DFT results

Task: estimate the a hybrid's calculation of manganese's light (HSE06 ΔSCF on r2SCAN+U's structure, scaled to measurement) result for huanzalaite (magnesium tungsten oxide).
Answer: Mn²⁺ emission energy 1.787 eV